Within DFT (r2SCAN), triclinic Rb2KHgF6 (No. 2) is found to have a mean Bader charge (Rb) of 0.91 e, a mean Bader charge (K) of 0.89 e, a mean Bader charge (Hg) of 1.59 e and a mean Bader charge (F) of -0.72 e. Within DFT (r2SCAN), monoclinic Mg5Al7O16 (No. 10) is found to have a volume of 10 Å³ per atom. Within r²SCAN with spin–orbit coupling, conduction electrons in tetragonal CsSrCl3 (No. 127) is found to have a Seebeck coefficient at 300 K (doping 1e+18 per cm³) of -382 μV/K, a Seebeck coefficient at 300 K (doping 1e+19 per cm³) of -193 μV/K and a Seebeck coefficient at 300 K (doping 1e+20 per cm³) of -59 μV/K. monoclinic AgSb2O6 (No. 12) was studied in DFT (r2SCAN) (remark: elastically unstable), where its elastic constant (C46) equals 27.9 GPa. Within rVV10, monoclinic C18H10Cl2N2 (No. 14) is found to have a volume of 10 Å³ per atom. Measurements on C18H10Cl2N2 (P21/c) find a volume of 10.05 Å³/atom (113 K, diffraction). Within DFT (LDA), triclinic Pt2SnPdSe8 (No. 2) (remark: doubtful: it includes the strain energy of another functional's geometry) is found to have a formation energy of -0.4 eV per atom. tetragonal BaNiPF (No. 129) was studied in MACE-MPA-0 (machine-learned potential) (remark: doubtful: it relaxed to a cell whose proportions differ from the given one's by over 8%), where its bulk modulus equals 91 GPa. Within DFT (r2SCAN), monoclinic Ba2TaN3 (No. 15) is found to have an energy above hull of 0.0 meV/atom, a cohesive energy of 5.72 eV/atom, a density of 6.79 g/cm³ and a formation energy with spin-orbit coupling of -1.320 eV/atom. Ti2AuN (P63/mmc) was studied in DFT (r2SCAN), where its calculated band gap with spin-orbit coupling equals 0.00 eV. Within DFT (r2SCAN), tetragonal Ti5SnSi2 (No. 140) is found to have an electrons per atom (filled shells, Si 3p) of 3.1 and a band centre from the Fermi level (filled shells, Si 3p) of -3.18 eV. Within DFT (r2SCAN), hexagonal Sc2(TeO3)3 (No. 176) (T = 600 K) is found to have a median speed (heat carriers along the worst direction) of 1.1 km/s and a median lifetime (heat carriers along the worst direction) of 5.9 ps. Within B1WC, InAl4NAs4 (R3m) (on the lattice of InGa4NAs4) is found to have a calculated band gap of 0.5 eV. Within DFT (r2SCAN), monoclinic InAlO (No. 6) is found to have a density of 5.49 g/cm³, an energy above competing phases of 79 meV/atom, a cohesive energy of 4.70 eV/atom and a states at Fermi level of 0.19 per eV per atom. Within r²SCAN shifted to the HSE06 gap with spin–orbit coupling, orthorhombic Sr2PbSe3 (No. 71) is found to have a calculated onset above band gap of 0.00 eV, an onset of direct absorption at 10 per μm of 2.20 eV, a direct absorption at 589 nm of 2.1 per μm and an efficiency of an ideal solar cell 0.5 μm thick by direct absorption of 20.7 %. Ti3CrCo4Si4 (Pm) (double counting: fixed, bands: pbesol, kelvin: 600) was studied in PBEsol+DMFT at 600 K with a fixed double counting, where its magnetic ions' share of the states at the poorer edge of the gap by DMFT, taken as 0 if there is no gap or a wide band sets it equals 0.00 %. tetragonal Sr2MgNi3Ge4 (No. 115) was studied in DFT (r2SCAN), where its mean Bader charge (Sr) equals 1.35 e, its mean Bader charge (Mg) equals 1.53 e, its mean Bader charge (Ni) equals -0.44 e and its mean Bader charge (Ge) equals -0.72 e. Ni2SiO4 spinel was studied in r²SCAN+U, where its shear modulus equals 110 GPa, its Young's modulus equals 283 GPa, its Poisson ratio equals 0.29, its density equals 5.32 g/cm³, its hydrostatic bulk modulus equals 225 GPa and its universal anisotropy index equals 0.00. In experiments on Ni2SiO4 (Fd-3m), the shear modulus is 106 GPa (spinel, single crystal, 298 K), the density is 5.35 g/cm³ (spinel) and the bulk modulus is 226 GPa (spinel, single crystal, 298 K, adiabatic). In experiments on Ni2SiO4 (olivine, Pnma), the Poisson's ratio is 0.29 (single crystal, 298 K, Hill average of single-crystal constants, Brillouin scattering). Within r²SCAN with HSE06 band edges, Nd on Ta's site in TaON (C2/m) (site 4i at 0.1 0 0.21, in the growth that favours it most) is found to have a formation energy with Fermi level at valence band top (charge +2) of 4.83 eV, a formation energy with Fermi level at valence band top (charge +1) of 4.42 eV, a formation energy with Fermi level at valence band top (charge 0) of 5.52 eV, a formation energy with Fermi level at valence band top (charge -1) of 7.58 eV and a formation energy with Fermi level at valence band top (charge -2) of 8.68 eV. Within DFT (r2SCAN), orthorhombic Na3VS2Se2 (No. 35) is found to have a volume of 41 Å³ per atom. Within DFT (r2SCAN), amorphous Fe0.59B0.32Co0.09 (remark: a learned potential made the glass; this method failed its lab check) is found to have a vibrational thermal conductivity at 300 K of 0.86 W/(m K). LaGaWO6 (P312) was studied in DD-RSH-CAM, where its calculated band gap equals 5.3 eV. Within r²SCAN+U, tetragonal SrCaFeO4 (No. 107) (remark: has imaginary modes; without LO-TO splitting) is found to have a highest zone-center phonon of 611 cm⁻¹. Within DFT (r2SCAN), tetragonal Ni5Zn2GeB2 (No. 127) is found to have a colour CIELAB (L*) of 77, a colour CIELAB (a*) of 1, a colour CIELAB (b*) of 8 and a colour CIELAB (C*) of 8. cubic TlUF6 (No. 225) was studied in hybrid DFT (HSE06), where its calculated least direct gap equals 4.35 eV. GaTeF (Pnnm) was studied in r²SCAN+rVV10, where its bulk over shear modulus equals 1.68, its longitudinal sound speed equals 3.09 km/s, its transverse sound speed equals 1.78 km/s, its mean sound speed equals 1.98 km/s, its Debye temperature equals 208 K and its minimum lattice thermal conductivity equals 0.46 W/(m K). V4CrSi3 (I4/mcm) was studied in DFT (r2SCAN), where its elastic constant (C11) equals 390 GPa, its elastic constant (C12) equals 99.4 GPa, its elastic constant (C13) equals 82.1 GPa, its elastic constant (C33) equals 399 GPa, its elastic constant (C44) equals 110 GPa and its elastic constant (C66) equals 139 GPa. rhombohedral BaMgSeSO8 (No. 146) (at 2.5 GPa) was studied in hybrid DFT (HSE06), where its volume equals 13 Å³ per atom. Within r²SCAN shifted to the HSE06 gap, monoclinic NaBaScSi2O7 (No. 11) is found to have an onset of direct absorption at 1 per μm of 6.78 eV, a calculated onset above band gap of 0.39 eV, an onset of direct absorption at 10 per μm of 7.01 eV, a direct absorption at 589 nm of 0.00 per μm and an efficiency of an ideal solar cell 0.5 μm thick by direct absorption of 0.0 %. monoclinic Rb3Nd2HoTe6 (No. 12) was studied in r²SCAN+rVV10 (remark: 4f levels left out), where its energy above hull equals 3 meV/atom and its density equals 5.37 g/cm³. Within r²SCAN+rVV10 with HSE06 band edges, SiS2(100)/SrMg2N2(0001) is found to have a valence offset (film less substrate) of -2.85 eV and a conduction offset (film less substrate) of -1.92 eV. Within DFT (r2SCAN), monoclinic Sr2Zn(OH)6 (No. 14) is found to have a percent change of axes for 1 percent of volume (a) of 0.40, a percent change of axes for 1 percent of volume (b) of 0.26 and a percent change of axes for 1 percent of volume (c) of 0.31. Bi3SbIn4O12 (Pm) was studied in DFT-PBEsol, where its transverse speed of sound in a polycrystal equals 2.542 km/s and its elastic Debye temperature equals 355.6 K.